Calculations on W8Cr in I4/mmm with r²SCAN yield a ħω_p of 6.35 eV, a root mean square (RMS) electron velocity on the Fermi surface of 7.80 ×10⁵ m/s, a ρλ of 10.0 ×10⁻¹⁶ Ω m², a minimum plasma energy ħω_p of 6.27 eV, a largest principal plasma frequency of 6.51 eV and a ρ$_{0λ}$ along the best axis of 9.43 ×10⁻¹⁶ Ω m². Calculations on C$_{6}$H$_{2}$B$_{2}$Cl$_{2}$O$_{4}$ in P$\bar{1}$ (1 GPa) with PBEsol+D3(BJ) yield a calculated smallest direct gap of 3.419 eV. Calculations on the (01-15) surface of TiSnCl6 in R3 with r²SCAN+rVV10 yield a surface energy of 0.28 J/m^2. Calculations on PbZn$_{2}$F$_{6}$ in P$\bar{3}$1m with r²SCAN yield an average electron effective mass of 0.59 m_0. With HSE06 + SOC, we obtain for holes in MgCd3Se4 in P-43m a thermopower at 600 K for a doping level of 1e+18 cm⁻³ of 631 uV/K, a thermopower at 600 K for a doping level of 1e+19 cm⁻³ of 434 uV/K, a thermopower at 600 K for a doping level of 1e+20 cm⁻³ of 244 uV/K and a thermopower at 600 K for a doping level of 1e+21 cm⁻³ of 101 uV/K. With r²SCAN, we obtain for magnesium aluminate in C222$_{1}$ a cell volume per atom of 12.3 Å3/atom. In experiments on MgAl2O4 (Fd-3m), the volume is 9.42 Å³/atom (diffraction). Calculations on La$_{3}$PdSn$_{3}$ in C2/m with r²SCAN yield a 5d-projected electron count per La site in the occupied bands of 2.1, a centre of gravity of the occupied La 5d states with respect to the Fermi energy of -1.87 eV, a 4f-projected electron count per La site in the occupied bands of 0.1, a centre of gravity of the occupied La 4f states with respect to the Fermi energy of -1.47 eV, a 4d-projected electron count per Pd site in the occupied bands of 9.3 and a centre of gravity of the occupied Pd 4d states with respect to the Fermi energy of -3.00 eV. With r²SCAN+rVV10, we obtain for a neutral cesium vacancy defect (Vac$_{\mathrm{Cs}}$) (11-fold site) in Cs$_{2}$Sb in Pnma (48-atom supercell) (remark: doubtful: the result may have an error that comes from the set-up or the analysis) a highest spin magnetic moment among all atomic sites of 0.066 μB.